Within HSE06, chalcopyrite ZnGeAs2 (I-42d) is found to have a calculated band gap of 0.84 eV. Experiment gives ZnGeAs2 (I-42d) a band gap of 1.15 eV.

Bi2B3O6(BO3) (C2) was studied in HSE06, where its calculated band gap equals 5.42 eV.

fluorite-type barium fluoride was studied in GW (G₀W₀@PBE), where its calculated band gap equals 9.64 eV. In the lab, it shows a band gap of 10.5 eV.

Within HSE06@PBE, CdCl2-type cadmium bromide (R$\bar{3}$m) is found to have a calculated band gap of 3.77 eV. As measured, it has a band gap of 4.5 eV.

LiBe$_2$AlSe$_4$ (Pc) was studied in DD-RSH-CAM with spin-orbit coupling, where its calculated band gap equals 4.30 eV.

Within HSE06, Cs$_2$Rb$_2$(N$_3$)$_3$Br (Pn$\bar{3}$) is found to have a calculated band gap of 5.00 eV.

Within PBE, ordered Rb$_{0.5}$Na$_{0.5}$FeO$_2$ (P2$_1$) is found to have a calculated band gap of 1.60 eV.

germanium tetrabromide (GeBr$_4$) (P2$_1$/c) (+1.5% biaxial strain in the (001) plane) was studied in HSE06@PBE, where its calculated band gap equals 4.18 eV.

CsCuWSe$_4$ (I$\bar{4}$) was studied in an optimally tuned hybrid with spin-orbit coupling, where its calculated band gap equals 2.35 eV.

Within r2SCAN, CsCl-type ScPt is found to have a calculated band gap of 0.00 eV. When it is measured, the band gap is 0 eV (CsCl type, a metal, no gap).

A free-standing 2D crystal of boron antimonide (BSb) was studied in PBE, where its calculated band gap equals 0.34 eV.

Na2PdH3 (Immm) was studied in r2SCANh, where its calculated band gap equals 0.00 eV.